Nb2BP [P63/mmc] by DFT-r2SCAN => ⟨q_Bader⟩(Nb) 1.40 e, ⟨q_Bader⟩(B) -1.58 e, ⟨q_Bader⟩(P) -1.23 e
K2PbNiO4 [C2] by r²SCAN+U => electron DOS effective mass 0.28 m_0, NC (300 K) 3.8e+18 cm^-3, separation between the lowest conduction band and the next one of the same spin 2.18 eV, spin splitting between the conduction band edges 0.09 eV, hole mass 2.1 m_0, density of states effective mass of holes 2.8 m_0
Ir1 Ru3 Ti4 [No. 47] by DFT-r2SCAN => CIE L* 80, CIELAB a* 2, CIE 1976 b* coordinate -3, colour coordinate C* (CIELAB) 4
O6 Sr1 V2 [No. 15] by DFT-r2SCAN => lattice vibrational free energy at 50 K 71 meV per atom, lattice vibrational free energy at 100 K 68 meV per atom, lattice vibrational free energy at 200 K 56 meV per atom, lattice vibrational free energy at 298 K 35 meV per atom, lattice vibrational free energy at 600 K -61 meV per atom, lattice vibrational free energy at 1000 K -243 meV per atom
Mg2 Sn1 Zn2 [No. 65] by DFT-r2SCAN => density of states at the Fermi energy 0.32 per eV per atom
C11H14O4 [No. 4] by r²SCAN+rVV10 shifted to the HSE06 gap => refractive index (589 nm, 48° from c) 1.69, b-axis refractive index at 589 nm 1.69, index of refraction at 39° to the a-axis for a wavelength of 589 nm 1.78
Fe3 Ir1 Pt4 [No. 51] by DFT-r2SCAN => ⟨q_Bader⟩(Fe) 0.82 e, ⟨q_Bader⟩(Ir) -0.19 e, ⟨q_Bader⟩(Pt) -0.57 e
Hf1 O6 Pb2 Ti1 [No. 123] by DFT-PBEsol => hole effective mass mh* harmonically averaged over directions 0.426 m_0
h-YInO3 by DFT-r2SCAN => elastic compliance sum S11 + S12 at 0 K 4.02 1/TPa, 0 K compliance matrix element S13 -1.70 1/TPa, 0 K compliance matrix element S33 5.23 1/TPa
Au1 Cs1 Hg1 S2 [No. 67] by DFT-HSE06 => calculated direct band gap 2.58 eV, bandgap calculated with spin–orbit coupling (SOC) 2.42 eV, calculated minimum vertical band gap in the presence of SOC 2.51 eV
Cd1 Pb2 S5 Sn2 [No. 166], +1% (0001) biaxial strain, out-of-plane dimension fixed by DFT-HSE06 => mean NN distance 2.904 Å, minimum first-shell coordination distance d_min of Sn 2.921 Å, first-shell Sn bond distance (max.) 2.926 Å
H3 Li1 O6 Se2 [No. 7] by DFT-r2SCAN => n (E ∥ b) 1.698, index of refraction (polarization at polar angle 78° from z, azimuth 0° from x) 1.723, index of refraction (polarization at polar angle 12° from z, azimuth 180° from x) 1.753
α-KLuW2O8 by r²SCAN with spin–orbit coupling => hole-band spin splitting 0.00 meV, spin-splitting parameter α of the valence band 0.00 eV Å, conduction-band spin splitting 0.00 meV, conduction-band spin-splitting coefficient α 0.00 eV Å
Rb3Mn2Br4Cl3 [Immm] by r²SCAN+U+rVV10 => electron DOS effective mass 0.74 m_0, NC (300 K) 1.6e+19 cm^-3, separation between the lowest conduction band and the next one of the same spin 0.00 eV, hole mass 3.9 m_0, density of states effective mass of holes 5.4 m_0, NV (300 K) 3.2e+20 cm^-3
Ge2VO6 [C2/c] by DFT-HSE06 (remark: the magnetic order is undecided) => net magnetization 0.11 μB/atom
Cr3Si-type Nb3Al by DFT-r2SCAN => ħω_p (intraband, unscreened) 4.37 eV, lowest plasmon excitation energy 19.22 eV, Q_LSP (−ε′/ε″) at 633 nm 0.10, absorptance averaged over the solar spectrum in the opaque limit 36 %, daylight transmittance of a 10 nm film 18 %, mean interband ε″ (800–2500 nm) 44
S1 Te1 Zn2 [No. 156], (11-20) in-plane biaxial strain of +1.2% by DFT-r2SCAN (remark: without LO-TO splitting) => highest Γ-point phonon frequency 321 cm-1
Ni5 Ti1 Zn2 [No. 139] by DFT-r2SCAN => volume per atom 11.5 Å3/atom
HfTa2Rh5 [Pbam] by DFT-r2SCAN => density of states at the Fermi energy including spin-orbit interaction 0.73 per eV per atom, E_coh (SOC) 6.57 eV per atom
C12H11Cl3CoN6 [No. 2] by OFR2 => highest spin magnetic moment among all atomic sites 2.473 Bohr magnetons
Cu2 Rb2 S4 Ti1 [No. 132] by B3LYP => volume per atom 25.0 Å3/atom [observed: volume 22.95 Å³/atom (153 K, diffraction)]
I1 O1 Tl3 [No. 194] by r²SCAN+rVV10 => 5p-projected electron count per I site in the occupied bands 5.2, band center ε_5p − E_VBM of occupied I states -2.19 eV
Hf0.58Al0.42O0.914N0.584 glass by DFT-r2SCAN (remark: a learned potential made the glass) => static dielectric constant ε0 18.885
Al1 N2 Sc1 [No. 26], hole carriers by r²SCAN with spin–orbit coupling => peak thermoelectric power factor per relaxation time at 300 K 12 ×10¹⁰ W/(m K² s), peak thermoelectric power factor per relaxation time at 600 K 28 ×10¹⁰ W/(m K² s), peak thermoelectric power factor per relaxation time at 900 K 40 ×10¹⁰ W/(m K² s)
A-site-ordered perovskite HoCu3Mn4O12 by r²SCAN+U (remark: 4f levels left out) => total mag. moment w/o 4f contribution 10.00 μB per formula unit, non-4f contribution to the magnetisation 0.61 T, P(EF) in % without 4f magnetic moments 100
glassy Ni51Ta24Zr14P11 by DFT-r2SCAN (remark: a learned potential made the glass; not converged) => Seebeck coefficient S at 300 K 2.4 μV/K
CaSc2Ru [P4/mmm] by DFT-r2SCAN => maximum ρλ over the transport axes 27.3 ×10⁻¹⁶ Ω m²
Pu1 Se4 Tl1 [No. 125] by r²SCAN+rVV10 => first-neighbor distance r(Se–Se) 2.40 Å, shortest Pu–Se bond length 3.00 Å, shortest Tl–Se bond length 3.41 Å
Ca3 O8 V2 [No. 12] by DFT-HSE06 => volume per atom 13.1 Å3/atom
La6Sb3AsP2 [C2/m] by r²SCAN+rVV10 => stiffness matrix element C44 63.3 GPa, stiffness matrix element C55 32.5 GPa, stiffness matrix element C66 29.6 GPa, stiffness matrix element C15 15.2 GPa, stiffness matrix element C25 -8.7 GPa, stiffness matrix element C35 -8.3 GPa
weberite-type La3TaO7 [Cmcm] by N12-SX => calculated bandgap energy 5.11 eV [observed: band gap 4.6 eV (orthorhombic weberite)]
Cr1 O4 Os1 [No. 30] by r²SCAN+U => density ρ 8.26 g/cm³, energy relative to competing phases 20 meV per atom